DFT results

Crystal, Symmetry, System, Method, Remark, Result, measured
Pd₃CeK₂S₆, "Fmmm, orthorhombic", -, r2SCAN+rVV10, -, volume 23.6 Å³ per atom, -
Ag₂Ac, "P6/mmm, hexagonal", -, DFT-r2SCAN, -, energy of formation -0.32 eV per atom, -
cubic MnKF₃, -, -, revPBE, -, isotropic shear modulus 24.1 GPa; isotropic Young's modulus 62.6 GPa; isotropic Poisson's ratio 0.298; elastic constant C11 85.7 GPa; elastic constant C12 34.7 GPa; elastic constant C13 34.7 GPa, "shear modulus = 30.96 GPa (perovskite, single crystal, 298 K, Hill average of single-crystal constants, ultrasonic pulse), Poisson's ratio = 0.294 (perovskite, single crystal, 298 K, Hill average of single-crystal constants, ultrasonic pulse), C11 = 114.6 GPa (perovskite, single crystal, 298 K, Brillouin light scattering), C12 = 39.7 GPa (perovskite, 293 K, sound velocity)"
H₈N₂ClF, "F4̄3m, cubic", 7.5 GPa, DFT-HSE06, -, calculated band gap 8.14 eV, -
Zn₂Ca₂Sr, "P4/mbm, tetragonal", "gallium substituting for zinc, substituted fraction x = 1/12", DFT-r2SCAN, -, lattice constant a 8.211 Å; lattice constant c 4.514 Å; mean distance from the doped site to its nearest neighbour 2.619 Å; change in volume per atom -0.067 %, -
CuZrSiP, "P4/nmm, tetragonal", -, DFT-r2SCAN, -, phonon energy below which half of the resistivity at 77 K lies 21 meV, -
"amorphous carbon-hydrogen (86 at.% C and 14 at.% H, 2.292 g/cc)", -, -, r2SCAN+rVV10, a learned potential made the glass, Cahill-Pohl minimum thermal conductivity at 300 K 1.9 W/(m K); Cahill-Pohl minimum thermal conductivity at high temperature 3.7 W/(m K); longitudinal speed of sound 12.0 km/s; transverse speed of sound 6.84 km/s, -
B₆Si, "R3̄m, rhombohedral", -, PET-OMat-S (machine-learned potential), -, lowest optical phonon at the zone centre (negative if imaginary) 181.0 cm⁻¹, -
Zn₂Ag, "Cm, monoclinic", -, DFT-r2SCAN, -, mean Bader charge (Ag) -0.26 e; mean Bader charge (Zn) 0.13 e, -
Ag₂SrSe₂, "C2/c, monoclinic", -, DFT-HSE06, -, calculated smallest direct gap 1.454 eV; hole mass (harmonic mean over directions) 0.670 m_e, -
ZnAlGaSe2STe, P1, -, DFT-r2SCAN, -, lowest optical phonon at the zone centre (negative if imaginary) 77.25 cm⁻¹; mean electronic relative permittivity 6.368; long-wavelength refractive index (mean over directions) 2.523, -
Ta₂Se₃, "P2₁/m, monoclinic", (100) plane strained biaxially by +1.2%, HSE12s+SOC, -, density of states within about 0.2 eV of the Fermi level 0.289 states/eV per atom, -
VIn₂F₆, "P2₁/c, monoclinic", -, r2SCAN+U shifted to the HSE06 gap, -, refractive index at long wavelengths 2.49; electronic permittivity 6.22; refractive index at 589 nm 1.58; birefringence at long wavelengths 1.601; birefringence at 589 nm 1.069; onset of direct absorption at 1 per μm 1.03 eV, -
HgMgSe₂, "Pmn2₁, orthorhombic", -, r2SCAN and r2SCAN+rVV10, signs depend on the cell's orientation, Pockels coefficient (r33) -9.89 pm/V; Pockels coefficient (r13) 4.55 pm/V; Pockels coefficient (r51) 4.27 pm/V; Pockels coefficient (r23) 2.53 pm/V; Pockels coefficient (r42) 2.15 pm/V, -
amorphous Zr₀.₉₃Nb₀.₀₇O₂.₀₄, -, -, r2SCAN+rVV10, a learned potential made the glass, density 5.506 g/cm³; Young's modulus 140.179 GPa; mean coordination of the cations 6.569; mean bond length 2.122 Å; formation energy -3.601 eV/atom, -
IrRuYB₂, "I4̄m2, tetragonal", -, DFT-r2SCAN, -, mean Bader charge (Y) 1.83 e; mean Bader charge (Ru) -0.43 e; mean Bader charge (Ir) -0.97 e; mean Bader charge (B) -0.22 e, -
CdZnGeO4, Cmcm, -, DFT-HSE06, -, lattice constant a 6.035 Å; lattice constant b 9.213 Å; lattice constant c 6.322 Å, -
Fr3CuAg2Sb2, C2/m, -, DFT-HSE06, -, lattice constant a 11.88 Å; lattice constant b 6.865 Å; lattice constant c 8.749 Å; density 6.298 g/cm³; mean distance to the nearest neighbour 3.139 Å; β of the conventional cell 118.3 °, -
type-II clathrate Ge, Fd-3m, -, DFT-r2SCAN, -, nearest neighbours (Ge–Ge) 2.43 Å, -
HfZr3Sn2, P-4m2, -, DFT-r2SCAN, -, net moment 0.00 μB per atom, -
amorphous InZnGaOx (In:Zn:Ga = 59:30:11), -, -, DFT-r2SCAN, a learned potential made the glass, static dielectric constant 15.199, -
Sn₃IrLa, "I4mm, tetragonal", -, DFT-r2SCAN, -, states at Fermi level with spin-orbit coupling 0.30 per eV per atom, -
C₆H₁₀Cl₄N₄Pt, "P1̄, triclinic", 1.5 GPa, HSE06+D3, -, volume 11.6 Å³ per atom, "C6H10Cl4N4Pt (P-1) at ambient pressure: volume = 12.77 Å³/atom (293 K, diffraction)"
ScNi2Ge2, P4/nmm, -, DFT-r2SCAN, -, absorption of a small sphere in water (400 to 700 nm) 17 μm²/μm³; absorption of a small sphere in water (700 to 1350 nm) 6.8 μm²/μm³, -
zinc-blende BAs, -, hydrogen-vacancy pair (Hᵢ–V_As), DFT-HSE06, v_As–H_i(-1) can rearrange into a lower defect; v_As–H_i can rearrange into a lower defect; v_As(-1) can rearrange into a lower defect, binding energy (positive if they attract) (Fermi level at the conduction band's bottom) 3.13 eV, -
Al₈Ir₂Ge, "C2/m, monoclinic", -, DFT-r2SCAN, -, interband ε2 (0.5 eV) 25; interband ε2 (0.75 eV) 25; interband ε2 (1 eV) 18; interband ε2 (1.25 eV) 18; interband ε2 (1.5 eV) 21; interband ε2 (2 eV) 28, -
Al₂SiO, "I4̄2d, tetragonal", -, DFT-r2SCAN, -, mean phonon frequency (Al) 285 cm-1; mean phonon frequency (Si) 301 cm-1; mean phonon frequency (O) 367 cm-1, -
Cu2CdSn0.333Ge0.667Se4, I-42m, random alloy, DFT-r2SCAN, -, mixing energy 1.9 meV/atom; interaction parameter 0.067 eV per shared site; density 5.66 g/cm³; volume above Vegard's law 0.0 %, -
Li₂TeO₃, "C2/c, monoclinic", -, r2SCAN and r2SCAN+rVV10, -, static permittivity 5.9, -
TiInCuSe₃, "Cmcm, orthorhombic", -, DFT-r2SCAN, -, shear modulus 22.9 GPa; Young's modulus 57.4 GPa; Poisson ratio 0.25; density 5.93 g/cm³; hydrostatic bulk modulus 35.6 GPa; universal anisotropy index 1.7, -
Zn₂RaO₃, "Immm, orthorhombic", -, DFT-r2SCAN, -, lattice thermal conductivity along a at 300 K by the Boltzmann equation in r2SCAN 3.52 W/(m K); lattice thermal conductivity along b at 300 K by the Boltzmann equation in r2SCAN 3.04 W/(m K); lattice thermal conductivity along c at 300 K by the Boltzmann equation in r2SCAN 2.89 W/(m K); free path beyond which half of the heat is carried at 300 K by the Boltzmann equation in r2SCAN 13.5 nm; mean lattice thermal conductivity with one isotope of each element at 300 K by the Boltzmann equation in r2SCAN 3.16 W/(m K); share of the heat-carrying phonons' scattering that is by four-phonon collisions at 300 K by the Boltzmann equation in r2SCAN 9.5 %, -
RhTa₅, "C2/m, monoclinic", -, DFT-r2SCAN, -, elastic constant (C11) 339 GPa; elastic constant (C12) 168 GPa; elastic constant (C13) 156 GPa; elastic constant (C22) 324 GPa; elastic constant (C23) 172 GPa; elastic constant (C33) 347 GPa, -